## Cu2TcI6 (R-3)
r2SCAN results
net magnetization: 0.00 Bohr magnetons per atom

## MgZr2Mo (110) (#123), film 9.6 angstroms in thickness
vdW-DF-cx results
remark: doubtful: it includes the strain energy of another functional's geometry
surface energy per unit area: 1.86 J/m^2

## Ca2FePt2 (#71)
r2SCAN results
Ca 3d PDOS at EF (states/eV/Ca atom): 0.24
Fe 3d PDOS at EF (states/eV/Fe atom): 0.65
Pt 5d PDOS at EF (states/eV/Pt atom): 0.16

## CoSc2ZrO6 (#73)
r²SCAN+U results
energy above the convex hull of competing phases: 27 meV per atom

## TaNbSe5 (#129)
PBEsol results
ΔEf: -0.31 eV per atom

## Hf3SiO8 (#215), conduction electrons
HSE06 + SOC results
thermoelectric power (TEP) at room temperature with doping of 1e+18 per cubic centimetre: -650 μV/K
thermoelectric power (TEP) at room temperature with doping of 1e+19 per cubic centimetre: -452 μV/K
thermoelectric power (TEP) at room temperature with doping of 1e+20 per cubic centimetre: -257 μV/K
thermoelectric power (TEP) at room temperature with doping of 1e+21 per cubic centimetre: -96 μV/K

## SrBiGaO5 (#15), holes in the valence band
r²SCAN + SOC results
thermoelectric power (TEP) at room temperature with doping of 1e+18 per cubic centimetre: 733 μV/K
thermoelectric power (TEP) at room temperature with doping of 1e+19 per cubic centimetre: 535 μV/K
thermoelectric power (TEP) at room temperature with doping of 1e+20 per cubic centimetre: 336 μV/K
thermoelectric power (TEP) at room temperature with doping of 1e+21 per cubic centimetre: 137 μV/K

## In7GaSe8 (#160), isolated sheet, 1-layer-thick film
vdW-DF results
cleavage energy: 0.24 J/m^2

## TiMo2Ga (#40)
r2SCAN results
elastic tensor component C44: 103 GPa
elastic tensor component C55: 66.7 GPa
elastic tensor component C66: 71.2 GPa

## AlNbO4 (P2/c), at 300 K
r2SCAN results
wavenumber below which vibrational modes carry 50% of the heat current: 100 cm⁻¹
wavenumber below which vibrational modes carry 90% of the heat current: 333 cm⁻¹

## Pb2CdUO8 (Pmmm), (100) surface
r2SCAN results
remark: may be polar
surface energy per unit area: 0.61 J/m^2

## NaBa4CuO4(CO3)2 (#121)
r²SCAN shifted to the HSE06 gap results
ordinary refractive index at 589 nm: 1.92
RI at 589 nm (along c): 1.82

## rutile-type ZnF2, evaluated at temperature T = 300 K
r2SCAN results
lattice heat conductivity: 7.8 W/mK
kL (no isotope scattering): 7.8 W/mK
κL at 100 nm grain size: 6.2 W/mK
thermal diffusivity due to phonons: 2.5 mm²/s
heat capacity at constant volume (Cv): 3.11 MJ/(m³ K)
heat-capacity-weighted anharmonic phonon linewidth as a percentage of frequency: 3.3

## SrPbFeNbO6 (F-43m)
HSE06 results
remark: not the ground state; doubtful: two programs disagree under PBEsol
net magnetization: 0.50 Bohr magnetons per atom

## Ag2CrO4 (#70)
r2SCAN results
volume per atom: 13.8 Å^3/atom
experiment: Ag2CrO4 (Pnma): volume 13.99 Å³/atom (diffraction)

## FeNi4Al (#12)
LDA results
remark: doubtful: it includes the strain energy of another functional's geometry
ΔEf: -0.26 eV per atom

## K3TeO4F (#215)
r2SCAN results
electron density-of-states effective mass: 0.78 mₑ
effective DOS Nc (T = 300 K): 1.7e+19 cm⁻³
energy offset of the second conduction band from the first: 3.54 eV
effective mass of a hole (m*h): 10 mₑ
valence-band density-of-states effective mass: 34 mₑ
effective density of states in the valence band at room temperature: 4.9e+21 cm⁻³

## wurtzite ZnO, pair made of N on the O site and Cl on the O site (N_O–Cl_O)
HSE06 results
net spin moment at charge +1: 1 μ_B
net spin moment at charge 0: 0 μ_B

## Y4SbTe2S (P2/m)
r²SCAN+rVV10 results
density of states at the Fermi level with spin-orbit coupling: 0.41 per eV per atom

## Cr2O3(10-11) on KNdTe2(10-14)
r²SCAN+rVV10 with HSE06 band edges results
remark: 4f levels left out
valence-band offset (film minus the substrate): -2.18 eV
conduction-band offset (film minus the substrate): 0.774 eV

## V2O5 (#55)
r2SCAN results
mean atoms-in-molecules (AIM) charge on V: 2.32 e
mean atoms-in-molecules (AIM) charge on O: -0.93 e

## CeHf3O8 (#2), antisite Ce on the Hf sublattice (Ce_Hf), site multiplicity 2, Wyckoff letter i, coordinates 0.22, 0.71, 0.48
r²SCAN with HSE06 band edges results
remark: further charges may be stable
photoluminescence linewidth at room temperature for recombination of a conduction-band electron with the defect in charge state +3: 0.56 eV

## V2MnRh9 (#123)
r2SCAN results
volume per atom: 13.6 Å^3/atom

## BAM (MgAlB14), evaluated at temperature T = 300 K
r2SCAN results
remark: metallic, and in good metals electrons carry most of the heat; the lattice part leaves out scattering by electrons, so may be too high
lattice heat conductivity: 12 W/mK
kL (no isotope scattering): 13 W/mK
κL at 100 nm grain size: 7.8 W/mK
thermal diffusivity due to phonons: 4.3 mm²/s
heat capacity at constant volume (Cv): 2.74 MJ/(m³ K)
heat-capacity-weighted anharmonic phonon linewidth as a percentage of frequency: 0.75